DFT results

Task: estimate the evGW0@PBEsol result for Al3Ga3Sb2PAs3 in Cm, no. 8 (under uniaxial strain of +1.5% in the [100] direction).
Answer: calculated minimum direct band gap 1.671 eV

Task: estimate the TASK result for Li2NaRbSe2 in P4mm, no. 99.
Answer: calculated minimum direct band gap 4.589 eV

Task: estimate the HSE result for ordered AlP0.5As0.5 in Pmc21, no. 26 (external pressure of 4 GPa).
Answer: calculated minimum direct band gap 2.467 eV

Task: estimate the HSE12 result for Sb2SSe2 in P-3m1, no. 164 (at the lattice parameters of In2SSe2).
Answer: calculated minimum direct band gap 0.248 eV
Experiment gives Sb2SSe2 (alloy, Pnma) a band gap of 1.25 eV (nanostructure, optical absorption).

Task: estimate the GGA-PBEsol result for Al2InBN4 in P-42m, no. 111.
Answer: calculated minimum direct band gap 1.983 eV

Task: estimate the r²SCAN result for GaIn3P3Sb in Pmm2, no. 25.
Answer: calculated minimum direct band gap 0.235 eV

Task: estimate the HSE result for 21R-silicon carbide.
Answer: calculated minimum direct band gap 3.952 eV
In the lab, SiC (cubic, F-43m) shows a smallest direct gap of 6.0 eV (300 K).

Q: What does HSE give for the (111) surface of Ba2OsH6 in Fm-3m (4.6 Å film)?
A: The calculated minimum direct band gap is 2.314 eV.

Q: What does HSE give for ordered In0.75Al0.25P in I-42m, no. 121 ((100) in-plane biaxial strain of -1.6%)?
A: The calculated minimum direct band gap is 2.029 eV.
Experiment gives In0.75Al0.25P (alloy, P63mc) a band gap of 2.05 eV (nanostructure, 300 K, cathodoluminescence).

Task: estimate the GLLB-SC result for B-tantalum pentoxide in C2/c, no. 15 (+2.25% axial strain along [100] at fixed cross-section).
Answer: calculated minimum direct band gap 5.585 eV
In the lab, unstrained Ta2O5 (Amm2) shows a band gap of 4.0 eV (powder, diffuse reflectance).

Q: What does MS0 give for anatase titanium dioxide in I41/amd, no. 141 (under uniaxial strain of -0.5% in the [100] direction)?
A: The calculated minimum direct band gap is 3.007 eV.
Experimentally, unstrained TiO2 (anatase, I41/amd) has a smallest direct gap of 3.5 eV.

Task: estimate the HSE result for Ca2NbN3 in C2/c (on the lattice of Sr2NbN3).
Answer: calculated minimum direct band gap 3.329 eV

Task: estimate the HSE result for Ag2ZnMgCs2S4 in C222, no. 21.
Answer: calculated minimum direct band gap 3.256 eV and median photon energy hν for optical transitions 7.209 eV

Q: What does GGA-PBEsol give for delafossite silver aluminate in R-3m, no. 166 (under uniaxial strain of -2.4% in the [1-100] direction)?
A: The calculated minimum direct band gap is 2.722 eV.

Q: What does HSE give for Hf2TiZrO8 in Immm, no. 71?
A: The calculated minimum direct band gap is 4.324 eV.

Q: What does r²SCAN give for Ga4B3N6P in R3m, no. 160 (at the lattice parameters of Al4B3N6P)?
A: The calculated minimum direct band gap is 1.415 eV.

Q: What does HSE give for Na2FrAsS4 in I-42m, no. 121 ((100) in-plane biaxial strain of +2.25%)?
A: The calculated minimum direct band gap is 3.346 eV.

Q: What does DFT-LDA give for a (010)-oriented surface of HgBa2PSb in P21/m, no. 11 (11.7 Å thick film)?
A: The calculated minimum direct band gap is 0.552 eV.

Task: estimate the HISS result for MgSnHg2S4 in Cm (remark: doubtful).
Answer: calculated minimum direct band gap 1.596 eV

Task: estimate the rSCAN result for CuAgCa2As2 in P-6m2, no. 187.
Answer: calculated minimum direct band gap 0.257 eV

Q: What does r²SCAN give for a (11-20)-oriented surface of AgAlSe2 (silver aluminum selenide) in R-3m, no. 166 (3.7 Å thick film)?
A: The calculated minimum direct band gap is 3.016 eV.
Experiment gives bulk AgAlSe2 (I-42d) a band gap of 2.7 eV (powder, diffuse reflectance).

Q: What does evGW0@PBEsol give for GaAl3PAs3 in R3m?
A: The calculated minimum direct band gap is 2.219 eV.

Q: What does HSE give for Al4InN2P3 in R3m, no. 160?
A: The calculated minimum direct band gap is 0.618 eV.

Q: What does MS2 give for Li2SiWO6 in R3?
A: The calculated minimum direct band gap is 3.344 eV.

Q: What does HSE give for CdMg5O6 in P4/mmm, no. 123?
A: The calculated minimum direct band gap is 4.587 eV.

Task: estimate the GGA-PBEsol result for PbNa2K2O4 in C2/m, no. 12.
Answer: calculated minimum direct band gap 1.059 eV

Q: What does r²SCAN+rVV10 give for a sheet of ZnSnSeTe in P63mc, no. 186 (2L)?
A: The calculated minimum direct band gap is 1.217 eV.

Q: What does HISS+SOC give for SnHgCu2Se3Te in Cm, no. 8 ((010) in-plane biaxial strain of -1%) (remark: doubtful)?
A: The calculated minimum direct band gap is 0.492 eV.

Q: What does DFT-LDA give for ordered Mg0.75Cd0.25F2 in Cmmm, no. 65 ((100) in-plane biaxial strain of -1.5%)?
A: The calculated minimum direct band gap is 5.109 eV.

Q: What does HSE06@PBE give for Sn2PbCaO6 in Fm-3m, no. 225?
A: The calculated minimum direct band gap is 3.368 eV.

Q: What does GW (G0W0 from PBE) give for C4H6O2 in P21/c, no. 14 (external pressure of 6 GPa)?
A: The calculated minimum direct band gap is 7.984 eV.

Task: estimate the evGW0@r²SCAN result for ZrCa2O4 in I4/mmm, no. 139.
Answer: calculated minimum direct band gap 5.643 eV